Measured properties

Researchers measured KLaFeC6N6 (P-31c, 30 atoms per cell, 150 K, diffraction) and found that its unit cell volume is 547.2 Å³.

Researchers measured LaTi2Al20 (Fd-3m, 184 atoms per cell, 298 K, diffraction) and found that its unit cell volume is 3223 Å³.